BaNiAs [P-6m2] by DFT-PBEsol -> K0 69 GPa
triclinic CuRuF6 [P-1, #2] by DFT-r2SCAN -> ΔE_hull 0.0 meV per atom, cohesive energy of the solid 3.87 eV/atom, crystallographic density Dx 4.67 g/cm3
γ-TaON, carbon substitutional on oxygen, 4i Wyckoff site with reduced coordinates (0.36, 0, 0.79) by DFT-HSE06 (remark: further charges may be stable) -> (+4/-2) level relative to the valence band maximum 2.07 eV, (+4/-2) level's depth below the conduction band minimum 1.31 eV
3C-SiC [F-43m] by DFT-r2SCAN -> pressure dependence ∂νi/∂P of the highest-frequency vibration 4.0 cm-1/GPa, mode Grüneisen parameter γ of the highest optical phonon 1.13, minimum mode Grüneisen parameter for frequencies at or above 50 cm-1 1.13, bulk modulus B 227 GPa [experiment: bulk modulus = 237 GPa (3C zinc blende, powder XRD in diamond anvil cell)]
tetragonal CaCo2Ni2 [I4/mmm, #139], (110)-oriented surface by DFT-r2SCAN -> surface energy per unit area 1.36 J/m²
rhombohedral As2Se2S [R3m, #160] by r2SCAN+rVV10 (remark: has imaginary modes; without LO-TO splitting) -> highest-frequency Γ mode without LO–TO splitting 298 cm-1
Mn2GeO4 [Pnma] by r2SCAN+U -> B/G 2.58, longitudinal elastic wave velocity (vl) 6.19 km/s, vt 3.13 km/s, mean sound velocity vm 3.51 km/s, θD 453 K, lower limit of lattice thermal conductivity 1.3 W/(m K) [experiment: longitudinal speed of sound = 6.1 km/s (olivine structure, polycrystal, bulk density 4.72 g/cm3), transverse speed of sound = 3.39 km/s (olivine structure, polycrystal, bulk density 4.72 g/cm3)]
Li2IrIn [F-43m], electrons by r2SCAN + spin-orbit coupling (remark: The undoped crystal's own electrons and holes change the coefficient by 10 μV/K or more up to 10²¹ per cm³ at 300 K, up to 10²¹ at 600 K and up to 10²¹ at 900 K, and the second set's often at heavier doping and lower temperature too. Those values hang on the overlap, and on giving electrons and holes the same relaxation time. HSE06 gives these bands no gap) -> Seebeck coefficient at room temperature and a carrier concentration of 1e+18 cm⁻³ -5 μV K⁻¹, Seebeck coefficient at room temperature and a carrier concentration of 1e+19 cm⁻³ -5 μV K⁻¹, Seebeck coefficient at room temperature and a carrier concentration of 1e+20 cm⁻³ -5 μV K⁻¹, Seebeck coefficient at room temperature and a carrier concentration of 1e+21 cm⁻³ -4 μV K⁻¹